r²SCAN run on ThFe4Al8 (I4/mmm) (remark: metallic, and in good metals electrons carry most of the heat) finished: electronic thermal conductivity by Wiedemann Franz at 300 K (PBEsol) = 20 W/(m K), bulk over shear modulus = 1.37, longitudinal sound speed = 6.39 km/s, transverse sound speed = 3.89 km/s, mean sound speed = 4.29 km/s, Debye temperature = 518 K, minimum lattice thermal conductivity = 1.3 W/(m K)
r²SCAN+rVV10 run on In3Se2 (R-3m) (remark: metallic, and in good metals electrons carry most of the heat) finished: electronic thermal conductivity by Wiedemann Franz at 300 K (r2SCAN) = 17 W/(m K), bulk over shear modulus = 1.98, longitudinal sound speed = 3.31 km/s, transverse sound speed = 1.82 km/s, mean sound speed = 2.03 km/s, Debye temperature = 203 K, minimum lattice thermal conductivity = 0.44 W/(m K)
r²SCAN run on LaMgPt2Al2 (P-3m1) (remark: metallic, and in good metals electrons carry most of the heat) finished: electronic thermal conductivity by Wiedemann Franz at 300 K = 25 W/(m K), bulk over shear modulus = 3.28, longitudinal sound speed = 4.14 km/s, transverse sound speed = 1.93 km/s, mean sound speed = 2.17 km/s, Debye temperature = 239 K, minimum lattice thermal conductivity = 0.61 W/(m K)
r²SCAN run on La2YO3 (P-3m1) (remark: metallic, and in good metals electrons carry most of the heat) finished: electronic thermal conductivity by Wiedemann Franz at 300 K = 15 W/(m K), bulk over shear modulus = 1.88, longitudinal sound speed = 5.66 km/s, transverse sound speed = 3.16 km/s, mean sound speed = 3.51 km/s, Debye temperature = 415 K, minimum lattice thermal conductivity = 1.1 W/(m K)
r²SCAN run on Sc5SiSe4 (I4/m) (remark: metallic, and in good metals electrons carry most of the heat) finished: electronic thermal conductivity by Wiedemann Franz at 300 K = 26 W/(m K), bulk over shear modulus = 1.62, longitudinal sound speed = 5.75 km/s, transverse sound speed = 3.35 km/s, mean sound speed = 3.71 km/s, Debye temperature = 404 K, minimum lattice thermal conductivity = 0.92 W/(m K)
Boltzmann equation in r²SCAN run on PdGa2 (Fm-3m) (remark: without scattering by electrons; metallic, and in good metals electrons carry most of the heat; the lattice part leaves out scattering by electrons, so may be too high) finished: electronic thermal conductivity by Wiedemann Franz at 300 K (r2SCAN) = 57.00 W/(m K), ratio of the best direction's lattice thermal conductivity to the worst's at 300 K by the Boltzmann equation in r2SCAN = 1.00, lattice thermal conductivity in its worst direction at 300 K by the Boltzmann equation in r2SCAN = 1.77 W/(m K), mean lattice thermal conductivity in r2SCAN at 300 K = 1.77 W/(m K)
r²SCAN run on LaRuAsO (P4/nmm) (remark: metallic, and in good metals electrons carry most of the heat) finished: electronic thermal conductivity by Wiedemann Franz at 300 K = 25 W/(m K), bulk over shear modulus = 2.07, longitudinal sound speed = 4.77 km/s, transverse sound speed = 2.59 km/s, mean sound speed = 2.89 km/s, Debye temperature = 326 K, minimum lattice thermal conductivity = 0.80 W/(m K); vs experiment: Debye temperature 330 K (ZrCuSiAs type, tetragonal, ceramic, calorimetric, low-temperature heat capacity)
r²SCAN run on δ-FeAl3Si2 (Pbcn), absolute temperature 300 K (remark: metallic, and in good metals electrons carry most of the heat; the lattice part leaves out scattering by electrons, so may be too high) finished: electronic thermal conductivity by Wiedemann Franz at 300 K = 9.9 W/(m K), lattice thermal conductivity = 5.9 W/(m K), isotopically pure lattice thermal conductivity = 6.0 W/(m K), lattice thermal conductivity in 100 nm grains = 4.1 W/(m K), lattice thermal diffusivity = 2.4 mm²/s, isochoric heat capacity = 2.50 MJ/(m³ K), heat capacity weighted anharmonic linewidth percent of frequency = 1.6
r²SCAN run on Sr2Cu2In (Immm) (remark: metallic, and in good metals electrons carry most of the heat) finished: electronic thermal conductivity by Wiedemann Franz at 300 K = 24 W/(m K), bulk over shear modulus = 2.11, longitudinal sound speed = 3.55 km/s, transverse sound speed = 1.91 km/s, mean sound speed = 2.14 km/s, Debye temperature = 216 K, minimum lattice thermal conductivity = 0.47 W/(m K)